Calculated properties

[GW (G₀W₀@r2SCAN)] monoclinic Dy2O3 (C2/m) (remark: 4f levels left out): theoretical lowest direct bandgap = 6.44 eV, Z factor at the valence band edge = 0.78, spectral weight of the quasiparticle peak at the CBM = 0.84 [observed: Dy2O3 (Ia-3): band gap 5.0 eV]
[DFT-HSE06] MgSnTeO6 (P321): theoretical lowest direct bandgap = 4.17 eV, theoretical band gap including spin-orbit coupling = 4.07 eV, theoretical lowest direct energy gap with spin–orbit effects = 4.17 eV
[DFT-HSE06] RbTiNbO5 (Pnma): theoretical lowest direct bandgap = 4.61 eV, theoretical band gap including spin-orbit coupling = 4.42 eV
[DFT-HSE06] Sr3Cu2Cd2Sb4 (P-3m1): theoretical lowest direct bandgap = 0.94 eV, theoretical band gap including spin-orbit coupling = 0.48 eV, theoretical lowest direct energy gap with spin–orbit effects = 0.75 eV
[DFT-HSE06] CoTeO4 (P2/m): theoretical lowest direct bandgap = 2.28 eV, theoretical band gap including spin-orbit coupling = 2.28 eV [observed: CoTeO4 (dirutile-type monoclinic, P21/c): band gap 2.42 eV (optical absorption spectroscopy)]
[DFT-HSE06] Bi2MgTe4 (R-3m): theoretical lowest direct bandgap = 1.31 eV, theoretical band gap including spin-orbit coupling = 0.28 eV, theoretical lowest direct energy gap with spin–orbit effects = 0.28 eV
[DFT-HSE06] NaGd(SO4)2 (P21/m): theoretical lowest direct bandgap = 7.33 eV
[DFT-HSE06] CdICl2 (P-1): theoretical lowest direct bandgap = 1.51 eV, theoretical band gap including spin-orbit coupling = 1.43 eV, theoretical lowest direct energy gap with spin–orbit effects = 1.43 eV
[DFT-r2SCAN] ThP4O12 (P-1): theoretical lowest direct bandgap = 6.07 eV, theoretical band gap including spin-orbit coupling = 5.95 eV
[DFT-HSE06] Ra2CoO3 (Immm): theoretical lowest direct bandgap = 2.58 eV
[DFT-HSE06] RbMgAsI6 (P312): theoretical lowest direct bandgap = 3.25 eV, theoretical band gap including spin-orbit coupling = 2.92 eV, theoretical lowest direct energy gap with spin–orbit effects = 2.94 eV
[DFT-HSE06] Tl3AsSe3 (R3m), after r2SCAN+rVV10 structural relaxation: theoretical lowest direct bandgap = 1.02 eV [observed: band gap 1.3 eV]
[HSE06+D3] zinc-blende BeS (F-43m): theoretical lowest direct bandgap = 6.85 eV, ρ_calc = 2.47 g/cm³, formation energy ΔEcp relative to the most competing phases = -1215 meV/atom [observed: density 2.36 g/cm³ (cubic, 298 K)]
[DFT-HSE06] C17H13ClN4O (P-1): theoretical lowest direct bandgap = 2.77 eV, theoretical band gap including spin-orbit coupling = 2.73 eV
[r2SCAN+U] CeAgP4O12 (P2_1/c): theoretical lowest direct bandgap = 2.03 eV
[DFT-HSE06] Ac2Mn2S5 (C2/m): theoretical lowest direct bandgap = 2.25 eV, theoretical band gap including spin-orbit coupling = 2.02 eV